| formula | space group | case | method | remark | result | experiment |
|---|---|---|---|---|---|---|
| LaPaO4 | I41/amd | (111) surface | PBEsol | - | surface formation energy 0.87 J/m2 | - |
| Mg2Cd3Te5 | I-4m2 | - | PBEsol | doubtful: two programs disagree under PBEsol | αV/3 (300 K) 3.474 ×10⁻⁶ K⁻¹ | - |
| Sm2O2Se | P-3m1 | (01-11) surface, ending in O over Sm, from the bulk band edges | r²SCAN | 4f levels left out | VBM depth below vacuum 5.10 eV | - |
| Pd4Pt3 | C2/m | - | r²SCAN | - | orbital-resolved DOS at EF for Pd 4d (eV⁻¹ per Pd atom) 1.15; orbital-resolved DOS at EF for Pt 5d (eV⁻¹ per Pt atom) 1.34 | - |
| Hf2Ga2C | R-3m | - | PBEsol | - | B0 122 GPa | - |
| Sc2MgNbC | P4/mmm | - | r²SCAN | - | orbital-resolved DOS at EF for Sc 3d (eV⁻¹ per Sc atom) 0.59; orbital-resolved DOS at EF for Nb 4d (eV⁻¹ per Nb atom) 0.95; orbital-resolved DOS at EF for C 2p (eV⁻¹ per C atom) 0.12 | - |
| SrCa3(CO3)4 | R32 | - | r²SCAN | - | electron DOS effective mass 2.6 m0; effective density of states at the conduction band edge at 300 K 1.1e+20 per cm³; energy of the next conduction band above the lowest one 0.23 eV; hole mass 5.0 m0; hole density-of-states effective mass 4.1 m0; NV (300 K) 2.1e+20 per cm³ | - |
| Pt4GaSi3 | Pm | - | r²SCAN | - | Drude plasma energy ħΩ_p 4.48 eV; r.m.s. Fermi speed 7.60 ×10⁵ m/s; interconnect figure of merit ρλ 19.4 ×10⁻¹⁶ Ω m²; lowest plasma frequency ωp 3.94 eV; maximum plasma energy ħω_p 5.05 eV; best-axis ρλ 16.4 ×10⁻¹⁶ Ω m² | - |
| hexagonal GaN(0001)B/hexagonal BN(0001) junction, lattice match 2 | - | - | r²SCAN+rVV10 | - | shortest interatomic distance across the interface 3.14 Å | - |
| ordered AgIn0.5Ga0.5Te2 | I-42m | - | r²SCAN + SOC | - | r2SCAN band gap with spin-orbit coupling 0.00 eV | AgIn0.5Ga0.5Te2 (alloy, I-42d): band gap 1.16 eV (film, 295 K, optical absorption edge) |
| Mn2Hf3Si4 | C2/m | +2.25% isotropic strain within the (001) plane | PET-OMAD-S (machine-learned potential) | - | volume per atom 15.4 A^3/atom | - |
| PoF4 | I41/amd | - | r²SCAN | - | electron effective mass 2.20 m0 | - |